Simulation summary

Compound & Symmetry & Case & Theory & Calculated energy band gap [eV] & measured \\
\hline
Ba2YInSe5 & Cmc21 & - & HSE06 hybrid DFT & 2.08 & band gap 2.31 eV (powder, diffuse reflectance) \\
NaAgF4 & I4/mcm & - & HSE06 hybrid DFT & 3.41 & - \\
Eu2ZnSi3 & P6/mmm & - & r2SCAN meta-GGA & 0.00 & - \\
wulfenite (PbMoO4) & I41/a & - & HSE06 hybrid DFT & 3.99 & - \\
chalcopyrite CdGeAs2 & - & - & r2SCAN meta-GGA & 0.06 & band gap 0.57 eV \\
Ba2AlSi3 & Imm2 & - & optB86b-vdW & 0.00 & - \\
CsLa3O5 & R3m & - & HSE06 hybrid DFT & 4.16 & - \\
Mg3TaON3 & Cm & start: r²SCAN & GW (G0W0 from r2SCAN) & 2.29 & - \\
Fe2CoPd & P4/mmm & shear strain of +1.5% between the [100] and [001] directions & WC & 0.00 & - \\
InGeS3 & R-3 & - & HSE06 hybrid DFT & 1.97 & - \\
NaIrS2 & P-3m1 & - & HSE06 hybrid DFT & 2.24 & - \\
GaPO4 & I-4 & - & HSE06 hybrid DFT & 6.81 & GaPO4 (P3121): band gap 7.1 eV \\
AlBNP & P3m1 & +0.5% uniaxial strain along [11-20] & HSE06@PBE & 2.06 & - \\
Cs2HgSn & P-62m & - & r2SCAN meta-GGA & 0.00 & - \\
BiSbSe2Te & - & nanosheet, 2L, parallel, top-layer Se over bottom-layer Bi & LDA (VWN) & 0.66 & - \\
rhombohedral MoSe2 & - & - & HSE06 hybrid DFT & 1.36 & MoSe2 (3-layer polytype, R3m): optical gap 1.51 eV (nanostructure, 2 layers, photoluminescence) \\